Calculated properties

Crystal, Symmetry, System, Method, Remark, Result, measured
β-LiAg, Pm-3m, -, PET-OMat-S (machine-learned potential), -, atomic volume 16.1 Å³/atom, volume = 15.90 Å³/atom (diffraction)
LaPtBe4, P-6m2, -, r2SCAN, -, volumetric mass density 7.14 g/cm3; decomposition energy ΔEd (compound minus competing phases) 277 meV per atom; E_coh 4.37 eV/atom; DOS at EF 0.52 per eV per atom, -
Ra2SrCl6, P-62m, -, r2SCAN+rVV10, -, "lowest optic-mode frequency ω_opt,min 49 cm⁻¹; frequency of the highest phonon mode 230 cm⁻¹", -
Ba3Sr5, I4/mmm, -, PBEsol, -, K0 11 GPa, -
LiLaTc2O6, Pmc21, -, a study of an altermagnet's splitting in HSE06 (with PBEsol's k-mesh correction), from a coarse k-mesh, average altermagnetic spin splitting (HSE06) 0.022 eV, -
TbZnAsO, P4/nmm, -, r2SCAN, -, ΔEf -2.06 eV/atom, -
Li2AgAs, Cmcm, -, "r2SCAN, of the electrons alone, at long wavelengths", -, birefringence δ 1.685; optical refractive index 4.011, -
KCN, Pmmn, gap: G0W0, the Bethe-Salpeter equation (on r2SCAN's bands), -, lowest singlet exciton binding energy from the Bethe–Salpeter equation 3.410 eV; energy offset ΔE of the lowest optically bright exciton from the lowest singlet state 0.000 meV; energy of the first non-dark singlet exciton relative to the lowest singlet 0.000 meV; total oscillator strength per unit volume of the lowest-energy bright exciton 0.55 per nm³; lowest bright exciton oscillator strength for optimally polarised light 1.6 per nm³; E(S1) − E(T1) 1369.0 meV, -
GaAlSeS2, Imm2, -, HSE06+D3, -, calculated Eg 3.49 eV, -
LiCuCrF6, C2, -, r2SCAN+U, -, volumetric mass density 4.16 g/cm3; decomposition energy ΔEd (compound minus competing phases) 14 meV per atom, -
Li3YBi2, P-3m1, -, r2SCAN, -, volumetric mass density 6.44 g/cm3; decomposition energy ΔEd (compound minus competing phases) -14 meV per atom; E_coh 3.05 eV/atom; DOS at EF 0.016 per eV per atom, -
disodium oxide (Na2O), Fm-3m, -, PBE, -, calculated smallest direct gap 1.875 eV, -
Ca3O2(OH)2(0001) slab, R-3m, -, r2SCAN+rVV10, -, surface IP 4.40 eV, -
AuCrS4, P2/m, -, HSE06, -, calculated Eg 0.82 eV, -
MgCdSe2, P3m1, -, PBEsol+D3(BJ), -, atomic volume 26.4 Å³/atom, -
ScW2C, I4/mmm, -, r2SCANh, -, atomic volume 14.7 Å³/atom, -
příbramite (copper antimony diselenide), -, -, "r2SCAN+D4, averaged at 300 K", -, mean hole effective mass mh* 1.71 m_0, -
TiFe6Zn2Ga4, Immm, -, r2SCAN, -, net magnetic moment μ 0.00 μB/atom, -
Li2CaSi3, Cmcm, -, PBEsol, -, atomic volume 17.1 Å³/atom, -
Sr2Ta2O7, Cmc21, -, r2SCAN, -, volumetric mass density 7.00 g/cm3; decomposition energy ΔEd (compound minus competing phases) -11 meV per atom; E_coh 6.91 eV/atom, -
rock-salt YSb, Fm-3m, (100) surface, PBE, -, specific surface energy 0.53 J/m^2, -
CoAl4, R-3m, "(10-11) surface, 9.8 Å film", PBE, -, specific surface energy 1.10 J/m^2, -
Ga3Sb2As, Cmc21, -, HSE06, -, calculated Eg 0.95 eV, -
Hf2TiNbN4, I-4m2, -, PET-MAD-S 1.6 (machine-learned potential), -, ΔEf -1.74 eV/atom, -